First-principles data

PBEsol run on rock-salt magnesium selenide in No. 225 finished: hole mass (harmonic mean over directions) = 0.343 m_e
LDA run on wurtzite zinc oxide in No. 186 finished: hole mass (harmonic mean over directions) = 0.439 m_e [experiment: hole mass 0.59 m_e (overall value)]
PBEsol run on cubic diamond (carbon) finished: hole mass (harmonic mean over directions) = 0.341 m_e [experiment: hole mass 1.1 m_e (diamond, single crystal, 1e+16 carriers per cm³, 300 K, type IIb, p-type, optical)]
PBEsol run on cubic rubidium telluride (remark: doubtful) finished: hole mass (harmonic mean over directions) = 2.164 m_e
RPBE run on ZnTe in F-43m, -1.5% biaxial strain in the (110) plane finished: hole mass (harmonic mean over directions) = 0.223 m_e [experiment: unstrained ZnTe (zincblende, F-43m): hole mass 0.6 m_e]
r2SCAN run on HfSiC2 in No. 156, uniaxial strain ε = -0.8% along [1-100] finished: hole mass (harmonic mean over directions) = 0.746 m_e
r2SCAN+rVV10 run on ScInN2 in No. 160, pressurized to 2.5 GPa finished: hole mass (harmonic mean over directions) = 0.927 m_e
PBEsol run on delafossite CuGaO2 in R-3m, +1.2% uniaxial strain along [0001] (remark: doubtful) finished: hole mass (harmonic mean over directions) = 1.244 m_e
revTPSS run on GaAl2BN4 in No. 121 finished: hole mass (harmonic mean over directions) = 0.581 m_e
WC run on antifluorite sodium telluride, under biaxial strain of -0.8% in the (001) plane finished: hole mass (harmonic mean over directions) = 0.639 m_e, energy relative to the unstrained cell = 0.491 meV/atom, mean in-plane stress, positive in tension = -0.309 GPa
RPBE run on SiGe3O8 in No. 71 finished: hole mass (harmonic mean over directions) = 1.322 m_e
PBEsol run on macedonite (PTO), under biaxial strain of -1% in the (001) plane finished: hole mass (harmonic mean over directions) = 0.485 m_e, shear modulus (Hill average) = 38.82 GPa, Young's modulus (Hill average) = 98.02 GPa, elastic constant C11 = 230.2 GPa, elastic constant C12 = 104.6 GPa [experiment: unstrained PbTiO3 (P4mm): Young's modulus 81 GPa (298 K), C11 235 GPa (single crystal, Brillouin scattering), C12 101 GPa (Brillouin scattering)]